Calculated properties

Crystal	Symmetry	System	Theory	Remark	Result	observed
MoRu	#221	-	PBEsol+DMFT	-	electronic specific heat coefficient 16.250 mJ/(mol K²)	-
NaAlH4	#88	-	r2SCAN	-	heat capacity at constant volume (50 K) 15.6 J/(mol K); heat capacity at constant volume (100 K) 36.0 J/(mol K); heat capacity at constant volume (200 K) 58.8 J/(mol K); heat capacity at constant volume (298 K) 76.8 J/(mol K); heat capacity at constant volume (600 K) 111.0 J/(mol K); heat capacity at constant volume (1000 K) 130.8 J/(mol K)	heat capacity 85.5 J/(mol K)
Pt6AlSn	P4/mmm	-	r2SCAN	-	E_above_hull 1 meV atom⁻¹; cohesive energy 5.68 eV/atom; total density of states (TDOS) at EF 0.48 per eV per atom; γ_band 9.12 mJ/(mol K²); density 17.61 g cm⁻³; heat of formation with spin-orbit effects included -0.532 eV/atom	-
Mn2N	#194	-	PBEsol+DMFT	-	electronic specific heat coefficient 9.648 mJ/(mol K²)	-
Zr3NbSe8	R-3m	-	r²SCAN+rVV10	-	E_above_hull 51 meV atom⁻¹; cohesive energy 5.24 eV/atom; total density of states (TDOS) at EF 0.25 per eV per atom; γ_band 7.0 mJ/(mol K²); density 5.46 g cm⁻³	-
Mo2Pd9Zn	#123	-	r2SCAN	-	E_above_hull 60 meV atom⁻¹; cohesive energy 4.26 eV/atom; total density of states (TDOS) at EF 0.61 per eV per atom; γ_band 17.3 mJ/(mol K²); density 11.33 g cm⁻³	-
BaNiCr2O8	#148	-	r²SCAN+U	-	entropy of lattice vibrations at 50 K 22 J/(mol K); entropy of lattice vibrations at 100 K 72 J/(mol K); entropy of lattice vibrations at 200 K 172 J/(mol K); entropy of lattice vibrations at 298 K 251 J/(mol K); entropy of lattice vibrations at 600 K 424 J/(mol K); entropy of lattice vibrations at 1000 K 566 J/(mol K)	-
Cu2Au3Al2	#71	-	r2SCAN	-	E_above_hull 91 meV atom⁻¹; cohesive energy 3.80 eV/atom; total density of states (TDOS) at EF 0.19 per eV per atom; γ_band 3.22 mJ/(mol K²); density 12.24 g cm⁻³; heat of formation with spin-orbit effects included -0.206 eV/atom	-
Hf4TaC5	#87	-	r2SCAN	-	E_above_hull 2 meV atom⁻¹; cohesive energy 8.18 eV/atom; total density of states (TDOS) at EF 0.17 per eV per atom; γ_band 3.9 mJ/(mol K²); density 13.04 g cm⁻³; heat of formation with spin-orbit effects included -1.034 eV/atom	-
KAuIn3	#107	-	r2SCAN	-	E_above_hull 12 meV atom⁻¹; cohesive energy 2.60 eV/atom; total density of states (TDOS) at EF 0.44 per eV per atom; γ_band 5.25 mJ/(mol K²); density 6.95 g cm⁻³; heat of formation with spin-orbit effects included -0.309 eV/atom	-
NiPt	#51	-	r2SCAN	-	E_above_hull 38 meV atom⁻¹; cohesive energy 5.26 eV/atom; total density of states (TDOS) at EF 0.86 per eV per atom; γ_band 4.08 mJ/(mol K²); density 16.01 g cm⁻³; heat of formation with spin-orbit effects included -0.085 eV/atom	NiPt (P4/mmm): formation enthalpy -19 kJ/mol (298 K, calorimetry); Pt0.5Ni0.5 (alloy, disordered fcc, Fm-3m): Sommerfeld coefficient 12.81 mJ/(mol K²) (polycrystal, disordered, low-temperature specific heat)
NbW2Ge2Si4	#42	-	PBEsol+DMFT	-	electronic specific heat coefficient 6.255 mJ/(mol K²)	-
HfVB4	Pmmm	1 + 1 superlattice	PBEsol+DMFT	-	electronic specific heat coefficient 9.156 mJ/(mol K²)	-
AgCuO2	#47	-	PBEsol	-	lowest ω_opt(Γ) (< 0 if imaginary) 112.2 1/cm; orientation-averaged linear thermal expansion coefficient αL(300 K) 4.941 ppm/°C; Grüneisen γ(300 K) 0.662; heat capacity Cp at 300 K 84.92 J/(mol K); entropy at 298.15 K 101.24 J/(mol K)	-
B2 RuGa	-	-	PBEsol	-	orientation-averaged linear thermal expansion coefficient αL(300 K) 10.27 ppm/°C; Grüneisen γ(300 K) 2.350; heat capacity Cp at 300 K 49.22 J/(mol K); entropy at 298.15 K 65.48 J/(mol K)	-
Ca2SnO2S2	C2/m	-	r2SCAN	-	heat capacity at constant volume (50 K) 30.8 J/(mol K); heat capacity at constant volume (100 K) 78.4 J/(mol K); heat capacity at constant volume (200 K) 129.5 J/(mol K); heat capacity at constant volume (298 K) 149.8 J/(mol K); heat capacity at constant volume (600 K) 167.3 J/(mol K); heat capacity at constant volume (1000 K) 172.2 J/(mol K)	-
PtPdSi	#216	-	PBEsol	-	lowest ω_opt(Γ) (< 0 if imaginary) 182.5 1/cm; orientation-averaged linear thermal expansion coefficient αL(300 K) 8.384 ppm/°C; Grüneisen γ(300 K) 2.077; heat capacity Cp at 300 K 70.26 J/(mol K); entropy at 298.15 K 93.45 J/(mol K)	-
amorphous Ge44Si22Se34	-	-	r²SCAN+rVV10	a learned potential made the glass	phonon entropy at 300 K 4.08 k_B per atom; E_ZPE 35.6 meV atom⁻¹	-
Co4PtNi	P6/mmm	-	PBEsol+DMFT	-	electronic specific heat coefficient 193.86 mJ/(mol K²)	-
a-B14Fe69Si17	-	-	r2SCAN	a learned potential made the glass	phonon entropy at 300 K 2.95 k_B per atom; E_ZPE 49.1 meV atom⁻¹	-
Nb3N2	R-3c	-	PBEsol+DMFT	-	electronic specific heat coefficient 6.765 mJ/(mol K²)	-
Sc3Hf2Sb3	#193	-	r2SCAN	-	E_above_hull 42 meV atom⁻¹; cohesive energy 4.87 eV/atom; total density of states (TDOS) at EF 0.49 per eV per atom; γ_band 9.28 mJ/(mol K²); density 7.93 g cm⁻³; heat of formation with spin-orbit effects included -0.817 eV/atom	-
GaAl5As6	#25	-	PBEsol	-	lowest ω_opt(Γ) (< 0 if imaginary) 60.96 1/cm; orientation-averaged linear thermal expansion coefficient αL(300 K) 3.876 ppm/°C; Grüneisen γ(300 K) 0.517; heat capacity Cp at 300 K 267.6 J/(mol K); entropy at 298.15 K 347.4 J/(mol K)	-
Zn3Al	#123	-	r2SCAN	-	E_above_hull 36 meV atom⁻¹; cohesive energy 1.97 eV/atom; total density of states (TDOS) at EF 0.31 per eV per atom; γ_band 2.96 mJ/(mol K²); density 6.24 g cm⁻³	-
Pt2Se3S	#164	-	r²SCAN+rVV10	-	entropy of lattice vibrations at 50 K 19.8 J/(mol K); entropy of lattice vibrations at 100 K 61.2 J/(mol K); entropy of lattice vibrations at 200 K 136.2 J/(mol K); entropy of lattice vibrations at 298 K 189.6 J/(mol K); entropy of lattice vibrations at 600 K 289.8 J/(mol K); entropy of lattice vibrations at 1000 K 365.4 J/(mol K)	-
Pd5Ag2Sb	#139	-	PBEsol, harmonic	-	top-to-bottom frequency ratio of the lowest-lying gap in the PBEsol phonon spectrum (1 when there is no gap) 1; E_ZPE from PBEsol phonons 24.1 meV atom⁻¹; phonon entropy at 298 K calculated with the PBEsol functional 312.0 J/(mol K)	-
Zr4Ir4FeCoNi2Al4	#121	-	PBEsol+DMFT	-	electronic specific heat coefficient 43.79 mJ/(mol K²)	-
CaYMg2	#123	-	r2SCAN	-	E_above_hull 13 meV atom⁻¹; cohesive energy 2.50 eV/atom; total density of states (TDOS) at EF 0.69 per eV per atom; γ_band 6.48 mJ/(mol K²); density 2.51 g cm⁻³	-
Ti3C2N	Immm	-	PBEsol+DMFT at 600 K with a fixed double counting	-	magnetic-ion contribution to the states at the poorer edge of the DMFT gap (0 if there is no gap or a wide band sets it) 0.00 %; electronic heat capacity coefficient by DMFT 3.876 mJ/(mol K²)	-
Sc2CrNi9	#123	+1.5% uniaxial strain parallel to [001]	PBEsol+DMFT	-	electronic specific heat coefficient 49.44 mJ/(mol K²)	-
CrV2Te6	#12	-	r²SCAN+rVV10	-	E_above_hull 79 meV atom⁻¹; cohesive energy 3.59 eV/atom; total density of states (TDOS) at EF 0.41 per eV per atom; γ_band 8.73 mJ/(mol K²); density 6.41 g cm⁻³; heat of formation with spin-orbit effects included -0.413 eV/atom	-
Co2PtTe6	#162	-	PBEsol+DMFT	-	electronic specific heat coefficient 12.492 mJ/(mol K²)	-